Computed values

At the r2SCAN level, GaNbO<sub>3</sub> (space group P2<sub>1</sub>/c) shows a volume of 13.2 Å³ per atom.
At the r²SCAN + SOC level, Y<sub>3</sub>BiO<sub>3</sub> (space group C2/m) (remark: The undoped crystal's own electrons and holes change the coefficient by 10 μV/K or more up to 10¹⁹ per cm³ at 600 K and up to 10¹⁹ at 900 K, and the second set's often at heavier doping and lower temperature too. Those values hang on the gap, and on giving electrons and holes the same relaxation time. r2SCAN usually makes a gap too narrow. HSE06 gives these bands a gap of 0.70 eV) shows a undoped conductivity over relaxation time (300 K) of 0.0014 ×10¹⁸ per Ω m s, a undoped conductivity over relaxation time (600 K) of 0.30 ×10¹⁸ per Ω m s and a undoped conductivity over relaxation time (900 K) of 2.1 ×10¹⁸ per Ω m s.
According to r2SCAN, Ag<sub>2</sub>Cu<sub>2</sub>TiS<sub>4</sub> (space group I-42m) (at 300 K) has a lattice thermal conductivity (a) of 0.87 W/(m K), a lattice thermal conductivity (b) of 0.87 W/(m K) and a lattice thermal conductivity (c) of 0.45 W/(m K).
According to r²SCAN+rVV10, Sc<sub>3</sub>Mg<sub>8</sub> (space group R-3m) (remark: the magnetic order is undecided) has a largest atomic moment of 0.15 μB, a magnetisation of 0.00 T, a size of the spin polarisation at Fermi level of 0.00 % and a lead of parallel spins over the best other order of -3 meV per magnetic atom.
According to r2SCAN, alpha-Li<sub>3</sub>BO<sub>3</sub> has a rms displacement along one axis at 298 K (Li) of 0.106 Å, a rms displacement along one axis at 298 K (B) of 0.077 Å and a rms displacement along one axis at 298 K (O) of 0.088 Å.
At the r2SCAN level, Pd<sub>3</sub>Au (space group I4/mmm) (-2.25% biaxial strain in the (100) plane) shows a lowest optical phonon at the zone centre (negative if imaginary) of 127.5 cm⁻¹.
At the r2SCAN level, ZrTa<sub>6</sub>Sn<sub>6</sub> (space group P6/mmm) shows a colour CIELAB (L*) of 77, a colour CIELAB (a*) of 1, a colour CIELAB (b*) of 3 and a colour CIELAB (C*) of 3.
According to r2SCAN, CuGeSbO<sub>5</sub> (space group C2/c) has a quadrupole coupling size (Ge) of 23.0 MHz, a highest NQR line (Ge) of 3.83 MHz, a field gradient Vzz (Sb) of 8.01 ×10²¹ V/m², a field gradient's asymmetry (Sb) of 0.47, a quadrupole coupling size (Sb) of 105 MHz and a highest NQR line (Sb) of 30.3 MHz.
According to r2SCAN, the tetragonal Sr<sub>2</sub>MgWO<sub>6</sub>(0 0 1) surface (a half-occupied layer of Sr<sub>2</sub>O<sub>2</sub> termination above MgWO<sub>4</sub>) has an outer atoms move out from slab middle (O) of 0.05 Å and an outer atoms move out from slab middle (Sr) of -0.35 Å.
According to r²SCAN+rVV10, a cubic Tl2PtCl6(110)/cubic GaAs(110) junction has a work of separation of 0.452 J/m², a shortest distance across of 2.22 Å and an interface dipole of 0.826 eV.
According to r2SCAN, KVSe<sub>2</sub> (space group P6<sub>3</sub>/mmc) has a hole mass (harmonic mean over directions) of 1.045 m_e, a shear modulus (Hill average) of 40.19 GPa, a Young's modulus (Hill average) of 98.53 GPa, an elastic constant C11 of 110.0 GPa and an elastic constant C12 of 38.53 GPa.
At the r²SCAN+rVV10 level, P63/mmc MoTe2(0001) on I41/amd ScVO4(100) shows a work of separation of 0.34 J/m², a shortest distance across of 3.18 Å and an interface dipole of -0.26 eV.
At the r²SCAN+D3(BJ) level, K<sub>2</sub>NaH<sub>2</sub>F (space group Cm) (-1.2% biaxial strain in the (001) plane) shows a mean electronic relative permittivity of 2.429 and a long-wavelength refractive index (mean over directions) of 1.558.
According to r2SCAN, La<sub>2</sub>NbO<sub>5</sub> (space group Pnma) has a density of 5.86 g/cm³.
According to HSE06, CaCo<sub>2</sub>C<sub>2</sub> (space group I4/mmm) has a theoretical band gap of 0.00 eV.
At the r²SCAN+U level, UMoO5 (space group Pcca) (at 600 K) shows a cubic forces at classical thermal displacements percent of harmonic of 20, a four phonon percent of heat carrying phonons scattering of 14 and a tunnelling percent of conductivity of 17.
At the r²SCAN+rVV10 level, Cs<sub>2</sub>NiCl<sub>5</sub> (space group I4mm) shows a net moment of 0.12 μB per atom.
At the PET-OMat-S+D3(BJ) (machine-learned potential) level, InSbS<sub>3</sub> (space group Cmc2<sub>1</sub>) shows a lowest optical phonon at the zone centre (negative if imaginary) of 36.86 cm⁻¹.
According to vdW-DF3-opt2, a sheet of CaPb2O2Cl2 (space group C2/m) (2 layers) has a surface electron affinity of 3.53 eV.
At the r2SCAN level, CrCoIr<sub>2</sub> (space group Cmcm) shows a field gradient Vzz (Cr) of -0.75 ×10²¹ V/m², a field gradient's asymmetry (Cr) of 0.75, a quadrupole coupling size (Cr) of 2.72 MHz, a highest NQR line (Cr) of 1.48 MHz and a field gradient Vzz (Co) of 1.35 ×10²¹ V/m².
According to HSE06, the Mg<sub>5</sub>Pd<sub>4</sub>Ni(1 1 0) surface (space group P4/mmm) (8.5 Å film) has a work function of 3.94 eV.
Experiment gives SnO2 (Pbcn) a band gap of 3.74 eV (film, optical transmission). At the r²SCAN+SOC level, a Si-for-O substitution in α-PbO2-type SnO<sub>2</sub> (1 in 16) shows a theoretical widest gap near the Fermi level of 0.734 eV and a theoretical gap between filled and empty levels of 0.628 eV.
At the r2SCAN level, the 119Sn Mössbauer resonance in NiRhSn<sub>4</sub> (space group I4/mcm) shows an isomer shift against CaSnO3 or SnO2 (Sn) of 2.03 mm/s, a quadrupole splitting (Sn) of 0.58 mm/s, a field gradient Vzz (Sn) of -6.62 ×10²¹ V/m² and a field gradient's asymmetry (Sn) of 0.59.
At the HSE06 level, H in an interstitial position next to an O vacancy defect in sinoite (Si<sub>2</sub>N<sub>2</sub>O) (remark: v_O–H_i(+3) is lower with its parts further apart; shallow levels aren't counted) shows a highest stable charge of 3 e.